Calculated properties

DFT-r2SCAN predicts that Ca<sub>4</sub>PdAg (space group C2/c) has a n(Pd 4d) per atom summed over filled states of 9.7, a centroid of the occupied Pd 4d PDOS (E<sub>F</sub> = 0) of -3.06 eV, a n(Ag 4d) per atom summed over filled states of 9.9 and a centroid of the occupied Ag 4d PDOS (E<sub>F</sub> = 0) of -5.10 eV.

DFT-r2SCAN predicts that LaF3 (space group P63/mmc) has a density of 5.91 g cm⁻³, an energy relative to competing phases of 19 meV atom⁻¹ and a cohesive energy E<sub>c</sub> of 6.13 eV/atom. In experiments on LaF3 (P-3c1), the density is 5.94 g/cm³ (given as specific gravity) and the cohesive energy is 6.13 eV per atom (heats of formation).

DFT-r2SCAN predicts that the SiGe (110)/Re<sub>3</sub>B interface has an interfacial energy γ of 1.39 J m-2.

DFT (LDA) predicts that NbSnS<sub>2</sub>Se<sub>2</sub> (space group P-6m2) (at p = 2 GPa) (remark: without LO-TO splitting) has a highest phonon wavenumber at q = 0 (without LO–TO splitting) of 371 cm^-1.

DFT-r2SCAN predicts that Hf3MnPt12 (space group P4/mmm) has a volume magnetization μ<sub>0M</sub> of 0.22 T and a spin polarization P at the Fermi energy of 11 %.

DFT-r2SCAN gives the AgVTeO<sub>5</sub> (011) surface (space group P2<sub>1</sub>/c) (AgO-terminated, with Te and O beneath) a surface energy σ of 0.46 J m-2.

r2SCAN+U shifted to the HSE06 gap gives BaY<sub>2</sub>NiO<sub>5</sub> (space group Immm) a threshold energy for direct absorption of 1 per micrometer of 4.59 eV, a theoretical optical absorption onset relative to E<sub>g</sub> of 0.93 eV, a threshold energy for direct absorption of 10 per micrometer of 5.07 eV, an α<sub>direct</sub> at λ = 589 nm of 0.00 per μm and a limiting efficiency of a 0.5-micrometre-thick solar cell based on the direct absorption spectrum of 0.0 %.

DFT-r2SCAN predicts that Mg<sub>6</sub>Pt (space group Cmcm) has a color coordinate L* of 92, a CIELAB a* of -1, a b* of 2 and a C* of 2.

DFT-r2SCAN gives the GdFe<sub>2</sub>Si<sub>2</sub> (101) surface (space group I4/mmm) (terminated by a half layer of Gd, with Fe beneath) a work function Φ of 3.05 eV.

DFT-r2SCAN predicts that SrRhPdSb2 (space group P4/nmm) has a stiffness coefficient c<sub>11</sub> of 123 GPa, a stiffness coefficient c<sub>12</sub> of 64.9 GPa, a stiffness coefficient c<sub>13</sub> of 78.7 GPa, a stiffness coefficient c<sub>33</sub> of 133 GPa and a stiffness coefficient c<sub>44</sub> of 29.3 GPa.

DFT-PBEsol gives Ni<sub>Au</sub> in CaLaAuZn (space group F-43m) (1 in every 8 substituted) a substitution energy E<sub>sub</sub> of 1.49 eV.

r2SCAN+U gives double perovskite Pr<sub>2</sub>NiMnO<sub>6</sub> (remark: without LO-TO splitting) a highest phonon wavenumber at q = 0 (without LO–TO splitting) of 653 cm^-1. Experimentally, it has a highest zone-centre phonon of 657 cm⁻¹ (Raman).

DFT-r2SCAN predicts that PdNb<sub>4</sub>S<sub>8</sub> (space group P6<sub>3</sub>/mmc) has a Nb–S nearest-neighbor distance of 2.46 Å and a Pd–S nearest-neighbor distance of 2.50 Å.

r2SCAN+U gives MgNiFe4O8 (space group No. 12) (at 300 K) a κ<sub>lat</sub> (a axis) of 25 W/(m·K), a b-axis lattice thermal conductivity of 26 W/(m·K) and a lattice thermal conductivity along the c axis of 24 W/(m·K).

r2SCAN+rVV10 predicts that Mn<sub>2</sub>Au<sub>2</sub>Te (space group Cmcm) has a density of 9.89 g cm⁻³, an energy relative to competing phases of 106 meV atom⁻¹, a cohesive energy E<sub>c</sub> of 3.71 eV/atom and a DOS(E<sub>F</sub>) of 0.19 per eV per atom.

r2SCAN with HSE06 band edges predicts that S<sub>O</sub> in novgorodovaite (Ca<sub>2</sub>(C<sub>2</sub>O<sub>4</sub>)Cl<sub>2</sub>·2H<sub>2</sub>O) (crystallographic position 8j, x/a = 0.11, y/b = 0.32, z/c = 0.99) (remark: further charges may be stable) has a transition level ε(2+/+) measured from the VBM of 0.74 eV, a transition level ε(2+/+) measured down from the CBM of 4.52 eV, a transition level ε(+/0) measured from the VBM of 1.24 eV and a transition level ε(+/0) measured down from the CBM of 4.02 eV.

r2SCAN+rVV10 with HSE06 band edges gives Al(111) on SrF2(110) (fluorite structure) an E<sub>c</sub> − E<sub>F</sub> at the interface of 2.76 eV.

DFT-r2SCAN predicts that Ag3AlF8 (space group C222) (+1% uniaxial strain along [100]) has a first-shell F bond distance (max.) of 2.108 Å and a mean ε<sub>trans</sub> of -0.287 %.

DFT-r2SCAN predicts that NaCdGe (space group Imm2) has a V<sub>zz</sub> at the Cd nucleus of 18.5 ×10²¹ V/m², an asymmetry parameter η of the Cd EFG tensor of 0.03, a V<sub>zz</sub> at the Ge nucleus of 6.38 ×10²¹ V/m², an asymmetry parameter η of the Ge EFG tensor of 0.06, a modulus of the germanium nuclear quadrupole coupling e²Qq/h of 30.2 MHz and a max. NQR freq. (Ge) of 5.04 MHz.

HSE06 with spin–orbit coupling predicts that the GaSb/Hg<sub>0.3125</sub>Mg<sub>0.6875</sub>Se interface, strained to GaSb (110) has a valence band lineup (GaSb measured from Hg<sub>0.3125</sub>Mg<sub>0.6875</sub>Se) of 1.67 eV, a theoretical band gap E<sub>g</sub> of GaSb of 0.593 eV and a theoretical band gap E<sub>g</sub> of Hg<sub>0.3125</sub>Mg<sub>0.6875</sub>Se of 1.77 eV.

DFT-r2SCAN predicts that Ba<sub>2</sub>Bi<sub>2</sub>O<sub>7</sub> (space group C2/m) (biaxially strained by -3.6% in the (010) plane) (remark: doubtful) has a reciprocal of the direction-averaged inverse hole effective mass of 1.955 m0.

DFT-r2SCAN predicts that Ti5NbZn4 (space group P4/mmm) has a V<sub>zz</sub> at the Nb nucleus of 5.23 ×10²¹ V/m², an asymmetry parameter η of the Nb EFG tensor of 0.00, a modulus of the niobium nuclear quadrupole coupling e²Qq/h of 40.5 MHz and a max. NQR freq. (Nb) of 6.75 MHz.

r2SCAN with HSE06 band edges gives the 6H-SiC (0001)/PtSi interface (remark: this method failed its lab check) an E<sub>c</sub> − E<sub>F</sub> at the interface of 1.50 eV and an E<sub>F</sub> − E<sub>v</sub> at the interface of 1.41 eV.

DFT-r2SCAN gives SrMgCu<sub>2</sub>Si<sub>2</sub> (space group P-3m1) an ε<sub>2</sub> at 0.5 eV excluding the intraband (Drude) term of 39, an ε<sub>2</sub> at 0.75 eV excluding the intraband (Drude) term of 15, an ε<sub>2</sub> at 1 eV excluding the intraband (Drude) term of 11, an ε<sub>2</sub> at 1.25 eV excluding the intraband (Drude) term of 14, an ε<sub>2</sub> at 1.5 eV excluding the intraband (Drude) term of 11 and an ε<sub>2</sub> at 2 eV excluding the intraband (Drude) term of 7.7.